Computed values

## Pt-Cu-Ga compound Pt₃Cu₃Ga₂ [Pmmm, No. 47]
PBEsol results
bulk modulus: 201 GPa

## La₆SiGe₂Se₃ [P1̄, No. 2], Sb-on-Ge substitution (SbGe), 1 in 6
r2SCAN results
calculated gap between filled and empty levels: 0.000 eV

## zirconium tritelluride (ZrTe₃) [P2₁/m, No. 11]
rev-vdW-DF2 results
mean distance from the Zr site to its 7 nearest neighbours: 2.993 Å

## Fe-Ni compound FeNi₃ [Pmmn, No. 59]
r2SCAN results
permittivity at 633 nm (ε1): -5.8
permittivity at 633 nm (ε2): 39

## Ca-Ir-Sn compound CaIrSn₅ [P4/mmm, No. 123]
r2SCAN results
calculated band gap with spin-orbit coupling: 0.00 eV

## La-Co-In compound La₃Co₂In₄ [P6̄, No. 174]
r2SCAN results
nearest neighbours (Co–In): 2.79 Å
nearest neighbours (La–Co): 2.98 Å
nearest neighbours (In–In): 3.12 Å

## C20H18I2N2O6Pd [P-1]
r2SCAN+rVV10 results
electron density of states mass: 3.4 m_e
effective density of conduction states at 300 K: 1.6e+20 per cm³
distance to the next conduction band: 0.17 eV
hole mass: 4.1 m_e
hole density of states mass: 5.9 m_e
effective density of valence states at 300 K: 3.6e+20 per cm³

## RbNa₂CrO₄ (rubidium sodium chromium oxide) [I4̄2m, No. 121]
r2SCAN+U, for one domain at 0 K results
size of the longitudinal piezoelectric coefficient d along c: 0.0 pC/N

## La-Ni-Rh-Bi compound La₂NiRhBi₄ [P4̄m2, No. 115]
r2SCAN+rVV10 results
absorption of a small sphere in water (400 to 700 nm): 21 μm²/μm³
absorption of a small sphere in water (700 to 1350 nm): 6.5 μm²/μm³

## Eu₃GaO₆ (europium gallium oxide) [Cmc2₁, No. 36]
r2SCAN and HSE06 results
remark: signs depend on the cell's orientation
piezoelectric strain coefficient (d15): 1.0 pC/N
piezoelectric strain coefficient (d24): 3.2 pC/N
piezoelectric strain coefficient (d31): -0.8 pC/N
piezoelectric strain coefficient (d32): -1.2 pC/N
piezoelectric strain coefficient (d33): 0.9 pC/N

## VAsO₂ [C2/m, No. 12]
HSE06 results
sizes of the largest moments within atomic spheres (V): 1.52 μB

## TaRhCoCd [I-4m2]
PBEsol results
remark: doubtful
extinction coefficient at 193 nm: 2.017

## Na₂AcNpCl₈ (sodium actinium neptunium chloride) [P2/m, No. 10]
r2SCAN+rVV10 results
volume: 26.4 Å³/atom

## SrCu₂F₁₁ (strontium copper fluoride) [I4/mcm, No. 140]
r2SCAN results
gap slope with pressure: -3.5 meV/GPa
calculated gap slope with log volume: 0.10 eV
calculated least direct gap slope with log volume: 0.08 eV
log moment slope with log volume: -1.14
hydrostatic bulk modulus: 27.5 GPa

## wurtzite cadmium sulfide [P6₃mc, No. 186], (101̄0) slab, atoms: as cut
r2SCAN+rVV10 results
surface semilocal ionisation energy: 5.50 eV
surface semilocal electron affinity: 3.89 eV
expt.: CdS (P63mc): surface ionisation energy 7.26 eV (photoemission), surface electron affinity 4.8 eV (single crystal, photoemission)

## La₄Ga₂N (lanthanum gallium nitride) [C2/m, No. 12]
r2SCAN results
resistivity times mean free path along worst axis: 52.2 ×10⁻¹⁶ Ω m²

## Al₃Zr on an a-ZrO₂ substrate
r2SCAN with HSE06 band edges results
remark: a learned potential made the glass; doubtful
hole barrier: 4.176 eV

## rock-salt neodymium nitride
r2SCAN shifted to the HSE06 gap results
remark: 4f levels left out
refractive index at long wavelengths: 3.75
electronic permittivity: 14.0
refractive index at 589 nm: 2.68
onset of direct absorption at 1 per μm: 0.71 eV
calculated onset above band gap: 0.13 eV
onset of direct absorption at 10 per μm: 0.78 eV

## HfSe₄ (hafnium selenide) [P4/mcc, No. 124]
LDA results
calculated band gap: 0.00 eV

## V-Cr compound V₇Cr [I4/mmm, No. 139], -1.5% biaxial strain in the (001) plane
r2SCAN results
lowest optical phonon at the zone centre (negative if imaginary): 150.3 cm⁻¹

## LiMnPO [Pmma, No. 51]
PBEsol results
volume: 12.6 Å³/atom

## La2CuAu [Pmn21]
r2SCAN results
mean Bader charge (La): 1.30 e
mean Bader charge (Cu): -0.98 e
mean Bader charge (Au): -1.62 e

## Na₇Co₂O₆ (sodium cobalt oxide) [C2/c, No. 15]
BEEF-vdW results
volume: 14.8 Å³/atom
expt.: volume 14.47 Å³/atom (diffraction)

## Eu3Bi2S4F4 [I4/mmm], (001) surface, ending in BiS over S
r2SCAN+rVV10 results
moment within spheres of topmost atoms (Eu): 6.64 μB